Simulation summary

We ran a dielectric-dependent hybrid + spin-orbit coupling on KNbO3/Ba0.5Pb0.5TiO3 on KNbO3(001) and found that its valence band step from Ba₀.₅Pb₀.₅TiO₃ to KNbO₃ is -0.678 eV, its calculated band gap of KNbO₃ is 2.889 eV and its calculated band gap of Ba₀.₅Pb₀.₅TiO₃ is 2.592 eV.
We ran r2SCAN+rVV10 on the neutral N vacancy (next to 1 Cr, 1 Ti and 4 Zr) in Zr₂Ti₂CrN₅ [I4/mmm, tetragonal] (50-atom host supercell, chemical potentials taken from the elemental phases) and found that its energy of formation is 3.31 eV.
We ran r²SCAN on MnInCr₄S₈ [F4̄3m, cubic] and found that its phonon cutoff frequency is 377 cm⁻¹, its average phonon wavenumber is 231 cm⁻¹, its Debye temperature θD from the average phonon frequency is 443 K, its largest phonon band gap is 15 cm⁻¹, its zero-point energy correction is 43.0 meV per atom and its cv at 298 K is 0.491 kJ/(kg K).
When Au₇As [Fm3̄m, cubic] is calculated with r²SCAN, the mean atoms-in-molecules (AIM) basin volume for Au is 17.9 Å^3 and the mean atoms-in-molecules (AIM) basin volume for As is 16.6 Å^3.
When SrCaCuSb₂ [Cmc2₁, orthorhombic] is calculated with r2SCAN+rVV10, the formation energy is -0.85 eV/atom.
When Ca₂PdCu₃Ge₄ [P4̄m2, tetragonal] is calculated with r²SCAN, the DOS at EF is 0.40 per eV per atom.
We ran r2SCAN+rVV10 on tetragonal ZrO₂(100) on TiO₂(112) [I4₁/amd] and found that its work of interfacial separation is 1.21 J m-2, its shortest interatomic distance across the interface is 1.72 Å and its interfacial dipole energy is -1.10 eV.
When BaAgIn2Pb [I4mm] is calculated with r²SCAN, the V/N is 29.4 Å^3/atom.
When Hf₃TeSe₂H₃I₃ [Cm, monoclinic] is calculated with SevenNet-l3i5+D3(BJ) (machine-learned potential), the V/N is 20.2 Å^3/atom.
Experiment gives Ho (P63/mmc) a C33 of 79.6 GPa (295 K, measured values compiled by Hearmon) and a C44 of 25.9 GPa (hexagonal, single crystal, 298 K). We ran r²SCAN on hcp holmium and found that its elastic stiffness c33 is 88.1 GPa and its elastic stiffness c44 is 29.5 GPa.
We ran r²SCAN on Y₂Ag₃ [I4/mmm, tetragonal] and found that its real part of the dielectric function at 633 nm is -3.2 and its ε2 at 633 nm is 12.
We ran r2SCAN shifted to the HSE06 gap on Li2AgAsO4 [I-42m] and found that its direct absorption edge (α = 1 μm⁻¹) is 4.13 eV, its calculated blueshift of the absorption onset from the bandgap is 0.97 eV, its direct absorption edge (α = 10 μm⁻¹) is 5.83 eV, its optical absorption coefficient for vertical transitions at a wavelength of 589 nm is 0.00 per μm and its η_max of an ideal 0.5 μm thick solar cell (direct transitions only) is 0.0 %.
We ran r2SCAN+SOC on the (110) surface plane of Sc₃VRu₄ [P4/mmm, tetragonal] (10.9 Å thick film) and found that its work function φ is 4.05 eV.
We ran r2SCAN+rVV10 with HSE06 band edges on the Se vacancy in BiAl₂Se₄ [P4/nnc, tetragonal] and found that its number of unpaired spins in charge state +2 is 0.00, its number of unpaired spins in charge state 0 is 0.00, its number of unpaired spins in charge state -2 is 0.00 and its number of unpaired spins in charge state -3 is 1.
We ran GGA-PBEsol on LiBeBi [P63mc] (remark: doubtful) and found that its one-third of the trace of the high-frequency dielectric tensor is 17.09, its phonon thermal conductivity κph in the plane normal to c at 300 K is 5.700 W m-1 K-1 and its n∞ (orientational average) is 4.133.
We ran r²SCAN on HfPd₃Pt₄ [Immm, orthorhombic] and found that its elastic tensor component C44 is 96.1 GPa, its elastic tensor component C55 is 106 GPa and its elastic tensor component C66 is 121 GPa.
We ran GGA-PBEsol on V₂FeC₂ [Cmc2₁, orthorhombic] and found that its V/N is 9.2 Å^3/atom.
When the Pd-terminated delafossite-type PdCoO₂(0001)/Mo(110) interface is calculated with r2SCAN+rVV10 (remark: this method failed its lab check), the work of separation (WoS) is 5.68 J m-2, the adhesion energy Wad (capped at twice the metal's surface energy) is 5.68 J m-2 and the contact angle θ is 47 deg.
Measurements on MoTe2 (P63/mmc) find a surface electron affinity of 4.14 eV (film, 5.6 nm, UPS valence edge combined with the Tauc gap). We ran HSE on the (001) surface plane of molybdenum ditelluride (MoTe₂) [Cmce, orthorhombic] (Te termination above Mo, pattern: 2 of 2 that end so, from the bulk band edges) and found that its surface electron affinity is 3.82 eV.
When Au(100) on CaSe(100) is calculated with r2SCAN+rVV10 (remark: this method failed a lab check: work of separation), the work of interfacial separation is 0.970 J m-2.
When amorphous Si₁₅Ge₁₂Te₃₈Se₃₅ is calculated with r2SCAN+rVV10 (remark: a learned potential made the glass), the mass density (ρ) is 4.42 g/cm^3.
When RbTlSO₄ [Cmcm, orthorhombic] is calculated with r²SCAN, the mean atoms-in-molecules (AIM) basin volume for Rb is 26.0 Å^3, the mean atoms-in-molecules (AIM) basin volume for Tl is 30.5 Å^3, the mean atoms-in-molecules (AIM) basin volume for S is 3.6 Å^3 and the mean atoms-in-molecules (AIM) basin volume for O is 17.2 Å^3.
We ran r2SCAN+rVV10 on NaCl(100) on cubic GeTe(100) and found that its work of interfacial separation is 0.248 J m-2, its shortest interatomic distance across the interface is 3.44 Å and its interfacial dipole energy is -0.204 eV.
When Mn₃PdSi [P2₁2₁2₁, orthorhombic] is calculated with r²SCAN, the net spin moment is 0.00 μ_B/atom.